DFT results

Within DFT (r2SCAN), RbZnAuTe2 (Cmme, orthorhombic) (-1.2% biaxial strain in the (010) plane) is found to have a volume of 33 Å³/atom.

PmGdO2I2 (P4mm) was studied in r²SCAN+rVV10, where its volume equals 25 Å³/atom.

Within hybrid DFT (HSE06), TaCo3Si5 (I-4m2, tetragonal) is found to have a volume of 13 Å³/atom.

Sc3Mo4 (I4/mmm, tetragonal) was studied in DFT (PBEsol), where its volume equals 18 Å³/atom.

CdHgSe2 (R3m) was studied in DFT (r2SCAN), where its volume equals 29 Å³/atom.

Y10Ge3Si3 (P-62m) was studied in DFT (r2SCAN), where its volume equals 25 Å³/atom.

Within DFT (PBEsol), Pb3SnSe4 (Cmmm, orthorhombic) is found to have a volume of 28 Å³/atom.

Hf2WGa3 (R-3m, rhombohedral) was studied in DFT (LDA), where its volume equals 16 Å³/atom.

Within SCAN+rVV10, ordered Mg0.5Zn0.5Se (I-42d, tetragonal) is found to have a volume of 24 Å³/atom.

ScCd7 (Cmcm, orthorhombic) was studied in DFT (r2SCAN), where its volume equals 21 Å³/atom.

MgHg2Zn3S6 (Pmm2, orthorhombic) (at 2 GPa) was studied in DFT (PBEsol), where its volume equals 21 Å³/atom.

Within r²SCAN+U, CsSrNpBr6 (P-31c, trigonal) is found to have a volume of 46 Å³/atom.

VRuIrPt (Pmmm) was studied in DFT (r2SCAN), where its volume equals 14 Å³/atom.

NiSi2 (Fm-3m) was studied in DFT (r2SCAN), where its volume equals 13 Å³/atom. In the lab, it shows a volume of 13.17 Å³/atom (diffraction).

KIF (I4/mmm) was studied in r²SCAN+rVV10, where its volume equals 27 Å³/atom.

Mg3Se2Te (Imm2, orthorhombic) was studied in WC, where its volume equals 29 Å³/atom.

Within MACE-MPA-0 (machine-learned potential), LuHfNO2 (Imma) is found to have a volume of 13 Å³/atom.

Within DFT (r2SCAN), A15 V3Au (Pm-3n) (-2% uniaxial strain along [110]) is found to have a volume of 14 Å³/atom. Experiment gives unstrained V3Au (Pm-3m) a volume of 15.57 Å³/atom (diffraction).

Within PET-OMat-S (machine-learned potential), Ta7V (Pmmm) (-0.8% biaxial strain in the (100) plane) is found to have a volume of 18 Å³/atom.

Within DFT (PBEsol), Ca2UP2O10 (C2/m, monoclinic) is found to have a volume of 13 Å³/atom.

1T'-tantalum(IV) telluride was studied in vdW-DF3-opt2, where its volume equals 26 Å³/atom. Measurements on it find a volume of 26.32 Å³/atom (diffraction).

LaGaAl3 (Fmm2, orthorhombic) was studied in DFT (PBEsol), where its volume equals 20 Å³/atom.

MgRuAl (Pmmm, orthorhombic) was studied in MACE-MPA-0 (machine-learned potential), where its volume equals 18 Å³/atom.

Within r²SCAN+rVV10, La2PtAs (Cmcm, orthorhombic) is found to have a volume of 27 Å³/atom.